CsBiHgCl6 (space group No. 149) was studied in r2SCAN+rVV10, where its electron effective mass m* equals 1.30 mₑ. Within DFT (r2SCAN), YBi(PO4)2 (space group No. 119) (evaluated at temperature T = 300 K) is found to have a phononic part of the thermal conductivity for heat flow along the crystallographic a axis of 6.0 W/(m·K), a κ_lat (b axis) of 6.0 W/(m·K) and a phonon thermal conductivity parallel to c of 9.2 W/(m·K). Ti2WRh9 (space group P4/mmm) was studied in DFT (r2SCAN), where its C11 equals 425 GPa, its C12 equals 192 GPa, its C13 equals 192 GPa, its C33 equals 418 GPa, its C44 equals 193 GPa and its C66 equals 199 GPa. Within DFT (r2SCAN), Co8Cu (space group I4/mmm) is found to have an electric field gradient Vzz at Cu of -1.10 ×10²¹ V/m², a (Vxx − Vyy)/Vzz at the Cu site of 0.00, an absolute value of eQV_zz/h at the copper nucleus of 5.84 MHz and a maximum copper nuclear quadrupole resonance (NQR) frequency of 2.92 MHz. Within Boltzmann equation in r2SCAN+U, KO3 (space group I4/mcm) (temperature: 80) is found to have a mean fractional linewidth ⟨Γ/ω⟩ at T = 80 K from the r2SCAN+U phonon Boltzmann equation of 10.84 %. Within DFT (PBEsol), BaCd4Ge2 (space group No. 136) is found to have an ωln of 8.0 meV, an intrinsic London penetration depth of 66 nm, a ξ0 (clean limit) of 211 nm, a superconducting gap variation over the Fermi surface of 30 % and a twice the first moment of the Eliashberg function α²F(ω) of 79 meV². Within DFT (r2SCAN), UO2Br2 (uranyl bromide) (space group No. 62) is found to have an energy separation between the two highest valence bands of 0.00 eV. The (001) surface of AlP (space group P42/mnm) (3.9 Å film) was studied in HSE06+BSE, where its electron–hole binding energy of the lowest direct excitonic state equals 1.240 eV and its optical gap (lowest bright exciton) equals 2.179 eV. The (100) surface plane of VIr5 (space group No. 65) (7.6 Å slab) was studied in hybrid DFT (HSE06), where its D(E) averaged from about 0.2 eV below to about 0.2 eV above EF equals 0.743 states/eV per atom. Within DFT (r2SCAN), MgNiCuIn (space group No. 216) is found to have a bulk modulus B of 108 GPa. Pt8Al2Ge (space group No. 12) was studied in DFT (r2SCAN), where its electronic density of states N(EF) with SO coupling equals 0.37 per eV per atom. Within DFT (r2SCAN), HfZr2O3 (space group No. 190) is found to have a bulk modulus B of 217 GPa. SrAuBi (space group No. 186) was studied in r2SCAN+rVV10, where its cell volume per atom equals 29.1 Å3/atom. In the lab, SrAuBi (P63/mmc) shows a volume of 28.80 Å³/atom (diffraction). Within DFT (r2SCAN), Li2CaSiS4 (space group I-42m) is found to have a cell volume per atom of 19.3 Å3/atom. Within r2SCAN+rVV10, Rb2GeP2 (space group No. 72) is found to have a heat of formation of -0.49 eV/atom. Within DFT (r2SCAN), ZrAs2 (zirconium diarsenide) (space group No. 129) is found to have a shear modulus μ of 52.3 GPa, an elastic modulus (E) of 137 GPa, a Poisson ratio (ν) of 0.31, a ρ of 6.92 g/cm3, a modulus of hydrostatic compression of 118 GPa and a universal anisotropy index A^U of 1.4. Within G0W0 with the Wannier-Mott model (from r2SCAN), Li2B2Se5 (space group No. 15) (remark: with the binding by the Wannier-Mott model) is found to have an energy of the lowest-lying direct excitonic state at the G₀W₀+BSE level of 2.99 eV. CoNi12Ga3 (space group P4/mmm) was studied in DFT (r2SCAN), where its DOS at the Fermi level equals 0.57 per eV per atom. Sc2NbRu5Si2 (space group No. 127) was studied in DFT (r2SCAN), where its DOS at the Fermi level equals 0.39 per eV per atom. a-ZrO2 with a Sb3W overlayer was studied in r2SCAN with HSE06 band edges (remark: a learned potential made the glass; doubtful), where its barrier height ΦBp equals 3.267 eV. Within hybrid DFT (HSE06), the oxygen self-interstitial in amorphous Al25Hf12.5O62.5 (remark: this method missed its lab check; a learned potential made the glass) is found to have a spread (1σ) across sites of the vertical defect level above Ev for charge -1 to -2 of 0.37 eV. The (100) surface of K(NH3)2NH2 (space group C2221) (ending in half a plane of K over 2 H, from the bulk band edges) was studied in hybrid DFT (HSE06), where its CBM depth below vacuum equals -0.18 eV. Within DFT (r2SCAN), UCr6P4 (space group P-6m2) is found to have a theoretical bandgap of 0.00 eV. Cs2TeCl6(100) grown on Ca4Sb2O(001) was studied in r2SCAN+rVV10 with HSE06 band edges, where its hole barrier from the film into the substrate equals -2.64 eV and its electron barrier from the substrate into the film equals -0.815 eV. Within hybrid DFT (HSE06), C34H26 (space group P-1) is found to have a theoretical bandgap of 3.00 eV. ordered Ba0.25Sr0.25Ca0.5I2 (space group No. 71) was studied in optB88-vdW, where its heat of formation equals -2.08 eV/atom. Within DFT (r2SCAN), the (10-1) surface plane of Co4SiP3 (space group No. 6) (remark: on the Si side of (10−1), next to Co, P and Si) is found to have a dissociative chemisorption energy of H2 with fragments on neighbouring sites at the r²SCAN level of -1.00 eV. Within DFT (r2SCAN), Sr3Ag2O5 (space group No. 71) is found to have a real part of the dielectric constant at a wavelength of 633 nm of 2.2 and an imaginary relative permittivity (2nk) at 633 nm of 1.4. Within DFT (r2SCAN), VW4Mo (space group C2/m) is found to have a ħω_p of 6.42 eV, an rms Fermi velocity ⟨v_F²⟩^(1/2) of 7.91 ×10⁵ m/s, a ρ0λ product of 10.2 ×10⁻¹⁶ Ω m², a minimum unscreened plasma frequency of 6.29 eV, a ħω_p (max) of 6.51 eV and a ρ0λ along the best axis of 9.79 ×10⁻¹⁶ Ω m². Within WC, K2SnCl4I2 (space group No. 139) (in the Rb2SnCl4I2 lattice) is found to have a theoretical bandgap of 1.22 eV. Within DFT (r2SCAN), Ca2GeSiN4 (space group I-4) is found to have an electron–LO-phonon coupling constant αe of 1.20, an electron polaron binding energy of 81 meV, an electron effective mass including polaronic renormalisation of 0.46 mₑ and an effective LO phonon energy ħω_LO of 66 meV. Hf4AgN2S (space group No. 187) was studied in BEEF-vdW, where its D(E) averaged from about 0.2 eV below to about 0.2 eV above EF equals 0.478 states/eV per atom.